DFT results

According to r²SCAN, ZrBa2GeO6 (Fm-3m) has a linear CTE α_avg (300 K) of 7.913 ppm/K, a mode-averaged Grüneisen parameter at T = 300 K of 1.645, an isobaric heat capacity at 300 K of 203.8 J/(mol K) and a S(298.15 K) of 210.5 J/(mol K).

According to PBEsol, YAl3 (R-3m) has a linear CTE α_avg (300 K) of 13.55 ppm/K, a mode-averaged Grüneisen parameter at T = 300 K of 1.650, an isobaric heat capacity at 300 K of 93.72 J/(mol K) and a S(298.15 K) of 107.04 J/(mol K).

At the LDA level, Al shows a linear CTE α_avg (300 K) of 20.54 ppm/K, a mode-averaged Grüneisen parameter at T = 300 K of 2.118, an isobaric heat capacity at 300 K of 23.98 J/(mol K) and a S(298.15 K) of 27.14 J/(mol K). Experiment gives it a linear thermal expansion coefficient of 24 10⁻⁶/K (fcc), a Grüneisen parameter of 2.17 (298 K, from thermal expansion data), a heat capacity of 24.8 J/(mol K) (fcc) and a standard entropy of 6.75 cal/(mol K) (298 K, heat capacity integration).

At the PBEsol level, NaCl-type SrS shows a linear CTE α_avg (300 K) of 13.35 ppm/K, a mode-averaged Grüneisen parameter at T = 300 K of 1.452, an isobaric heat capacity at 300 K of 48.08 J/(mol K) and a S(298.15 K) of 67.74 J/(mol K). In experiments on SrS (Fm-3m), the linear thermal expansion coefficient is 14 10⁻⁶/K (rock salt, 298 K), the heat capacity is 48.7 J/(mol K) (298 K) and the standard entropy is 68.2 J/(mol K) (cubic, 298 K).

At the PBEsol level, CsCl-type RhY shows a linear CTE α_avg (300 K) of 9.501 ppm/K, a mode-averaged Grüneisen parameter at T = 300 K of 1.651, an isobaric heat capacity at 300 K of 49.52 J/(mol K) and a S(298.15 K) of 77.94 J/(mol K).

At the PBEsol level, scheelite-type WCaO4 shows a linear CTE α_avg (300 K) of 10.64 ppm/K, a mode-averaged Grüneisen parameter at T = 300 K of 1.060, an isobaric heat capacity at 300 K of 114.60 J/(mol K) and a S(298.15 K) of 129.90 J/(mol K). In the lab, it shows a linear thermal expansion coefficient of 14.1 10⁻⁶/K (scheelite, polycrystal, 298 to 1123 K, dilatometry), a Grüneisen parameter of 1.13 (tetragonal, 295 K, Hill average of measured adiabatic single-crystal elastic constants), a heat capacity of 114.14 J/(mol K) (single crystal, 298 K) and a standard entropy of 30.2 cal/(mol K) (scheelite, 298 K).

At the PET-OMAD-S (machine-learned potential) level, rock-salt ZrC shows a linear CTE α_avg (300 K) of 4.380 ppm/K, a mode-averaged Grüneisen parameter at T = 300 K of 1.215, an isobaric heat capacity at 300 K of 38.22 J/(mol K) and a S(298.15 K) of 34.44 J/(mol K). Experimentally, it has a linear thermal expansion coefficient of 6.82 10⁻⁶/K, a heat capacity of 38 J/(mol K) and a standard entropy of 33.3 J/(mol K) (cubic, 298 K).

According to PBEsol, B2 LaMg has a linear CTE α_avg (300 K) of 12.99 ppm/K, a mode-averaged Grüneisen parameter at T = 300 K of 1.051, an isobaric heat capacity at 300 K of 49.98 J/(mol K) and a S(298.15 K) of 82.54 J/(mol K). Experiment gives it a standard entropy of 22.35 cal/(mol K) (298 K).

At the PBEsol level, Pt2Ti2SiGe (P-4m2) shows a linear CTE α_avg (300 K) of 6.651 ppm/K, a mode-averaged Grüneisen parameter at T = 300 K of 1.567, an isobaric heat capacity at 300 K of 137.10 J/(mol K) and a S(298.15 K) of 169.14 J/(mol K).

At the PBEsol level, β-AlNi shows a linear CTE α_avg (300 K) of 11.76 ppm/K, a mode-averaged Grüneisen parameter at T = 300 K of 1.922, an isobaric heat capacity at 300 K of 45.88 J/(mol K) and a S(298.15 K) of 51.02 J/(mol K). When it is measured, the linear thermal expansion coefficient is 15.1 10⁻⁶/K (B2 (CsCl type)), the heat capacity is 45.9 J/(mol K) (300 K) and the standard entropy is 54.1 J/(mol K) (cubic, 298 K).

At the PBEsol level, Pt shows a linear CTE α_avg (300 K) of 8.251 ppm/K, a mode-averaged Grüneisen parameter at T = 300 K of 2.570, an isobaric heat capacity at 300 K of 25.78 J/(mol K) and a S(298.15 K) of 40.70 J/(mol K). Experiment gives it a linear thermal expansion coefficient of 9.1 10⁻⁶/K (fcc, 293 to 373 K), a Grüneisen parameter of 2.54 (fcc, 298 K, from expansion, compressibility and heat capacity), a heat capacity of 25.9 J/(mol K) (historical 1819 measurement) and a standard entropy of 41.63 J/(mol K) (fcc, 298 K).

According to PET-OMAD-S (machine-learned potential), Li5Na (P-62m) has a linear CTE α_avg (300 K) of 30.01 ppm/K, a mode-averaged Grüneisen parameter at T = 300 K of 0.633, an isobaric heat capacity at 300 K of 141.36 J/(mol K) and a S(298.15 K) of 184.38 J/(mol K).

According to PET-OMAD-S (machine-learned potential), half-Heusler MgCuSb (F-43m) has a linear CTE α_avg (300 K) of 17.51 ppm/K, a mode-averaged Grüneisen parameter at T = 300 K of 1.780, an isobaric heat capacity at 300 K of 72.96 J/(mol K) and a S(298.15 K) of 103.44 J/(mol K).

At the r²SCAN level, cubic Al3Ti shows a linear CTE α_avg (300 K) of 10.65 ppm/K, a mode-averaged Grüneisen parameter at T = 300 K of 1.562, an isobaric heat capacity at 300 K of 89.92 J/(mol K) and a S(298.15 K) of 87.76 J/(mol K). As measured, Al3Ti (I4/mmm) has a linear thermal expansion coefficient of 14 10⁻⁶/K. As measured, Al3Ti (I4/mmm) has a heat capacity of 90.48 J/(mol K) (powder, 298.15 K, adiabatic calorimetry) and a standard entropy of 92.4 J/(mol K) (powder, 298.15 K, adiabatic calorimetry).

At the PET-OMAD-S (machine-learned potential) level, Rh2InCu3O6 (C2/m) shows a linear CTE α_avg (300 K) of 3.481 ppm/K, a mode-averaged Grüneisen parameter at T = 300 K of 0.579, an isobaric heat capacity at 300 K of 231.5 J/(mol K) and a S(298.15 K) of 260.8 J/(mol K).

At the PET-OMAD-S (machine-learned potential) level, Cu4LaSrSi4 (Cmmm) shows a linear CTE α_avg (300 K) of 12.59 ppm/K, a mode-averaged Grüneisen parameter at T = 300 K of 1.588, an isobaric heat capacity at 300 K of 234.1 J/(mol K) and a S(298.15 K) of 308.4 J/(mol K).

At the r²SCAN level, BeMgSi2As4 (I-4) shows a linear CTE α_avg (300 K) of 5.054 ppm/K, a mode-averaged Grüneisen parameter at T = 300 K of 0.668, an isobaric heat capacity at 300 K of 172.00 J/(mol K) and a S(298.15 K) of 204.80 J/(mol K).

According to r²SCAN, SnPt2Ti2Si (P-4m2) has a linear CTE α_avg (300 K) of 6.849 ppm/K, a mode-averaged Grüneisen parameter at T = 300 K of 1.631, an isobaric heat capacity at 300 K of 138.54 J/(mol K) and a S(298.15 K) of 177.18 J/(mol K).

According to PBEsol, B2 CsI has a linear CTE α_avg (300 K) of 50.32 ppm/K, a mode-averaged Grüneisen parameter at T = 300 K of 2.152, an isobaric heat capacity at 300 K of 54.46 J/(mol K) and a S(298.15 K) of 122.90 J/(mol K). Measurements on it find a linear thermal expansion coefficient of 49 10⁻⁶/K (293 K), a Grüneisen parameter of 2.01 (CsCl structure, high-temperature limit), a heat capacity of 52.8 J/(mol K) (CsCl type) and a standard entropy of 123.1 J/(mol K) (298 K).

At the PBEsol level, V2NbS3 (R32) shows a linear CTE α_avg (300 K) of 7.970 ppm/K, a mode-averaged Grüneisen parameter at T = 300 K of 1.681, an isobaric heat capacity at 300 K of 132.30 J/(mol K) and a S(298.15 K) of 128.34 J/(mol K).

According to LDA, zinc-blende MgSe (F-43m) (at 1.5 GPa) has a linear CTE α_avg (300 K) of 2.255 ppm/K, a mode-averaged Grüneisen parameter at T = 300 K of 0.253, an isobaric heat capacity at 300 K of 45.50 J/(mol K) and a S(298.15 K) of 65.10 J/(mol K). When MgSe (rock salt, Fm-3m) at ambient pressure is measured, the heat capacity is 47.98 J/(mol K) (298 K) and the standard entropy is 62.76 J/(mol K) (298 K).

At the PBEsol level, δ-WN (P-6m2) shows a linear CTE α_avg (300 K) of 8.090 ppm/K, a linear thermal expansion coefficient perpendicular to the c axis at 300 K of 5.490 ppm/K, a linear expansion coefficient α∥c at 300 K of 13.29 ppm/K, a mode-averaged Grüneisen parameter at T = 300 K of 2.855, an isobaric heat capacity at 300 K of 42.78 J/(mol K) and a S(298.15 K) of 47.52 J/(mol K).

At the PBEsol level, SnPd2Cu (P4/mmm) shows a linear CTE α_avg (300 K) of 13.82 ppm/K, a mode-averaged Grüneisen parameter at T = 300 K of 2.582, an isobaric heat capacity at 300 K of 100.48 J/(mol K) and a S(298.15 K) of 154.40 J/(mol K).

According to PET-OMAD-S (machine-learned potential), Cd4As3P5 (P2) has a linear CTE α_avg (300 K) of 9.344 ppm/K, a mode-averaged Grüneisen parameter at T = 300 K of 0.753, an isobaric heat capacity at 300 K of 275.4 J/(mol K) and a S(298.15 K) of 410.5 J/(mol K).

According to r²SCAN, Ba (Im-3m) has a linear CTE α_avg (300 K) of 19.61 ppm/K, a mode-averaged Grüneisen parameter at T = 300 K of 0.765, an isobaric heat capacity at 300 K of 26.09 J/(mol K) and a S(298.15 K) of 63.20 J/(mol K). Experiment gives it a linear thermal expansion coefficient of 18.4 10⁻⁶/K, a Grüneisen parameter of 0.86 (bcc), a heat capacity of 28.07 J/(mol K) (bcc, 298 K) and a standard entropy of 62.8 J/(mol K) (bcc, 298 K).

According to PET-OMAD-S (machine-learned potential), zircon-type LuPO4 has a linear CTE α_avg (300 K) of -0.374 ppm/K, a linear thermal expansion coefficient perpendicular to the c axis at 300 K of 0.710 ppm/K, a linear expansion coefficient α∥c at 300 K of -2.542 ppm/K, a mode-averaged Grüneisen parameter at T = 300 K of -0.050, an isobaric heat capacity at 300 K of 103.92 J/(mol K) and a S(298.15 K) of 110.94 J/(mol K). When LuPO4 (I41/amd) is measured, the linear thermal expansion coefficient is 6.44 10⁻⁶/K (zircon, 298 to 1273 K, average over axes, high-temperature XRD), the linear thermal expansion coefficient is 6 10⁻⁶/K (in the basal plane, 298 to 1273 K, high-temperature powder XRD), the linear thermal expansion coefficient is 7.2 10⁻⁶/K (along c, 298 to 1273 K, high-temperature powder XRD), the heat capacity is 99.72 J/(mol K) (298.15 K, fit to adiabatic and drop calorimetry) and the standard entropy is 99.72 J/(mol K) (298.15 K, adiabatic calorimetry).

According to PET-OMAD-S (machine-learned potential), MgAl2B6 (R-3m) has a linear CTE α_avg (300 K) of 11.63 ppm/K, a mode-averaged Grüneisen parameter at T = 300 K of 1.802, an isobaric heat capacity at 300 K of 144.81 J/(mol K) and a S(298.15 K) of 102.51 J/(mol K).

At the PBEsol level, YMgPt2Sb2 (P-4m2) shows a linear CTE α_avg (300 K) of 10.71 ppm/K, a mode-averaged Grüneisen parameter at T = 300 K of 1.858, an isobaric heat capacity at 300 K of 147.42 J/(mol K) and a S(298.15 K) of 229.20 J/(mol K).

According to PBEsol, antifluorite Mg2Ge (Fm-3m) has a linear CTE α_avg (300 K) of 15.35 ppm/K, a mode-averaged Grüneisen parameter at T = 300 K of 1.371, an isobaric heat capacity at 300 K of 70.65 J/(mol K) and a S(298.15 K) of 89.04 J/(mol K). In the lab, it shows a linear thermal expansion coefficient of 15 10⁻⁶/K (300 K), a Grüneisen parameter of 1.38 (high-temperature value, thermal expansion), a heat capacity of 16.62 cal/(mol K) (298 K) and a standard entropy of 20.67 cal/(mol K) (298 K).

According to PET-OMAD-S (machine-learned potential), Fe (Fm-3m) (at 5 GPa) has a linear CTE α_avg (300 K) of 10.78 ppm/K, a mode-averaged Grüneisen parameter at T = 300 K of 2.742, an isobaric heat capacity at 300 K of 23.10 J/(mol K) and a S(298.15 K) of 24.11 J/(mol K). As measured, Fe (Fe I, Im-3m) at ambient pressure has a Grüneisen parameter of 1.68. As measured, Fe (Im-3m) at ambient pressure has a standard entropy of 27 J/(mol K) (298 K). As measured, Fe (bcc, Im-3m) at ambient pressure has a linear thermal expansion coefficient of 11.8 10⁻⁶/K (293 to 313 K). As measured, Fe (phase not stated) at ambient pressure has a heat capacity of 25.1 J/(mol K) (average specific heat).

According to r²SCAN, Sr (Fm-3m) has a linear CTE α_avg (300 K) of 21.01 ppm/K, a mode-averaged Grüneisen parameter at T = 300 K of 1.020, an isobaric heat capacity at 300 K of 25.17 J/(mol K) and a S(298.15 K) of 53.69 J/(mol K). Experiment gives it a linear thermal expansion coefficient of 22.5 10⁻⁶/K (fcc, 293 K), a Grüneisen parameter of 1.1 (298 K, approximate), a heat capacity of 25.1 J/(mol K) (fcc) and a standard entropy of 54.4 J/(mol K) (298 K).

At the r²SCAN level, PdS (P42/mmc) shows a linear CTE α_avg (300 K) of 4.605 ppm/K, a mode-averaged Grüneisen parameter at T = 300 K of 0.740, an isobaric heat capacity at 300 K of 44.02 J/(mol K) and a S(298.15 K) of 55.78 J/(mol K). Experiment gives PdS (P42/m) a heat capacity of 43.64 J/(mol K) (298.15 K, adiabatic) and a standard entropy of 46 J/(mol K) (298 K).